DFT-r2SCAN predicts that orthorhombic Cs$_{2}$CaSiO$_{4}$ [Pca2$_{1}$] has a theoretical E$_{g}$^dir of 4.61 eV.

r2SCAN+rVV10 predicts that hexagonal K$_{2}$Te$_{2}$ (potassium ditelluride) [P$\bar{6}$2m] has a hole effective mass in the heaviest direction of 2.09 m0, a splitting between the top two valence bands at the VBM of 0.00 eV, a closest approach in energy of the next band to the lowest conduction band in the vicinity of the CBM of 0.02 eV, a minimum splitting between the top two valence bands near the VBM of 0.00 eV, a heavier-carrier mean m* of 1.18 m0 and a contrast between electron and hole directions of 3.0.

DFT-r2SCAN predicts that rutile magnesium fluoride [P4$_{2}$/mnm] has a high-frequency dielectric constant ε$_{∞}$ of 1.95, a wavenumber of the softest optical phonon of 85 cm⁻¹, a highest optical phonon frequency for q → 0 including the nonanalytic term of 623 cm⁻¹ and a dielectric factor 1/ε∞ − 1/ε0 in the Fröhlich coupling of 0.317. Experimentally, it has an electronic permittivity of 1.91 (rutile).

DFT-r2SCAN gives LaPd5 [P6/mmm] a formation energy of -0.59 eV/atom.

DFT-r2SCAN gives orthorhombic UO$_{3}$ (uranium(VI) oxide) [Pnma] a density of 8.50 g cm⁻³ and a cohesive energy of 6.71 eV/atom. Experimentally, UO3 (α) has a density of 8.39 g/cm³ (X-ray).

DFT-r2SCAN gives LaRh4Sn12 [Im-3] a density of 7.92 g cm⁻³, an energy relative to the most stable decomposition products of 110 meV per atom, a cohesive energy of 4.14 eV/atom and a density of states at the Fermi level of 0.55 per eV per atom.

DFT-PBEsol predicts that a high-temperature tetragonal niobium oxyphosphate(100) slab (6.5 Å thick) has a specific surface energy of 1.13 J m-2.

DFT-HSE06 predicts that ZrTiO4 [I41/amd] has a theoretical E$_{g}$^dir of 5.10 eV. In experiments on ZrTiO4 (alloy, Pbcn), the band gap is 3.65 eV (diffuse reflectance at room temperature).

AMSET (r2SCAN's bands fitted to HSE06's, with spin-orbit coupling) predicts that monoclinic RbCuPdSe$_{5}$ [P2$_{1}$/m] has an electron mobility at 300 K (AMSET) of 11 cm²/(V s), a maximum n-type power factor at 300 K (AMSET) of 9.9 μW/(cm K²), a S (AMSET, n$_{e}$ = 10¹⁹ cm⁻³, T = 300 K) of -356 μV K⁻¹, an electron conductivity σ$_{n}$ at 300 K (10¹⁹ electrons/cm³, AMSET) of 30 S/cm, a maximum figure of merit zT under electron doping at 300 K using an assumed lattice thermal conductivity of 0.25 and an AMSET electron mobility along the second-best axis at 300 K of 11 cm²/(V s).

DFT-PBE gives orthorhombic Mg$_{7}$SiN$_{6}$ [Ibam] (+0.8% isotropic strain within the (001) plane) a ΔE vs. the undeformed cell of 1.072 meV per atom and a half-trace of the in-plane stress tensor (compression negative) of 1.922 GPa.

PET-MAD-S 1.6 (machine-learned potential) gives a sheet of trigonal Sn$_{3}$SiGeC$_{3}$ [P3m1] (2L) (remark: doubtful: it includes the strain energy of another functional's geometry) a cleavage energy E$_{cl}$ of 0.20 J m-2.

DFT-r2SCAN gives monoclinic Ca$_{2}$WH$_{7}$ [C2/m] a density of 4.07 g cm⁻³, an energy relative to the most stable decomposition products of 16 meV per atom and a cohesive energy of 3.24 eV/atom.